First-principles data

monoclinic MgWO4, +3.38% shear deformation between [100] and [010]
functional: r²SCAN+D3(BJ)
calculated Eg: 3.83 eV
experiment: unstrained MgWO4 (wolframite, P2/c): band gap 4.06 eV (direct, optical absorption)

Rb2SrSnTe4 in I-42m
functional: HSE
calculated Eg: 1.94 eV

MgZr2Sn in I4/mmm, (100) surface, 4.3 Å film
functional: r²SCAN+D3(BJ)-ATM+SOC
calculated Eg: 0.00 eV

MoP2 in Cmc21, no. 36, under an applied pressure of 9 GPa
functional: r²SCAN+rVV10
calculated Eg: 0.00 eV
experiment: MoP2 (orthorhombic Cmc21) at ambient pressure: band gap 0 eV (metallic, no gap)

CsRb6KO in P1, no. 1
functional: HSE
calculated Eg: 0.00 eV

Cs2LiYI6 in Fm-3m, no. 225
functional: DSH
calculated Eg: 5.32 eV

SrRhGa in P4/nmm, +1.5% biaxial strain in the (001) plane
functional: HSE
calculated Eg: 0.00 eV

orthorhombic MoO3
functional: GGA-PBEsol
calculated Eg: 1.72 eV
experiment: optical gap 3.1 eV (commercial sample, approximate, optical absorption edge)

Ca3AuSi2 in P21/c, no. 14
functional: r²SCAN
calculated Eg: 0.00 eV

MgSiO3 in C2/m
functional: HSE
calculated Eg: 6.27 eV
experiment: MgSiO3 (enstatite, Pbca): band gap 8.8 eV (300 K, normal-incidence specular reflectance)

Ti3PtS8 in P-3m1, no. 164, cell parameters taken from Hf3PtS8
functional: HSE06+D3
calculated Eg: 1.13 eV

Ba7Nb4MoO20 in P3m1, no. 156
functional: HSE
calculated Eg: 4.04 eV

Sr5Mn4O10(CO3) in Pm
functional: HSE
calculated Eg: 3.32 eV

NaPr2OsO6 in P21/c
functional: HSE
remark: 4f levels left out
calculated Eg: 2.74 eV

Sc3Ni7Zn2 in R-3m
functional: r²SCAN
calculated Eg: 0.00 eV

CaGeN in P-3m1, no. 164
functional: HSE
calculated Eg: 0.00 eV

BiScO4 in P2/c, no. 13
functional: DD-r²SCANH with spin-orbit coupling
calculated Eg: 3.07 eV

CuMgBeAlS4 in P21
functional: HSE
calculated Eg: 3.61 eV

NiPdPt4 in P4/mmm
functional: HSE
calculated Eg: 0.00 eV

Sc3Ru2Fe in P4/mmm, no. 123
functional: HISS
calculated Eg: 0.00 eV

CuIrS2, slab model of the (11-20) surface, ~14 Å thick, indexed on the ordered crystal's axes
functional: HSE
calculated Eg: 1.11 eV

Bi3SbS3Te3 in Pm, no. 6
functional: r²SCAN+rVV10
calculated Eg: 0.62 eV

Pt6GaBi in P4/mmm, no. 123
functional: HSE
calculated Eg: 0.00 eV

Ir4Zn5(110) surface in I4/mmm, no. 139, slab thickness = 11.2 Å
functional: HSEsol
calculated Eg: 0.00 eV

Sc2Zr4O8Se2S in P-3m1, no. 164
functional: HSE
calculated Eg: 1.84 eV

TlSb3F18 in P-3, no. 147
functional: HSE
calculated Eg: 4.92 eV

Cu2ZrGeO6 in P-1, no. 2
functional: r²SCAN
calculated Eg: 0.46 eV

AlH2P3O10·2H2O in P2/c, no. 13
functional: HSE
calculated Eg: 7.78 eV

Ni7Pt3 in Pmm2, no. 25
functional: r²SCAN
calculated Eg: 0.00 eV

AgIO3 in R3m, no. 160
functional: GW (G₀W₀@PBE)
calculated Eg: 3.01 eV
experiment: AgIO3 (Pca21): band gap 3.4 eV (approximate value)

Sc4AsTe3 in I4/mmm, no. 139
functional: HSE
calculated Eg: 0.00 eV

LaIn5(BO3)6 in P-3, no. 147
functional: HSE
calculated Eg: 4.72 eV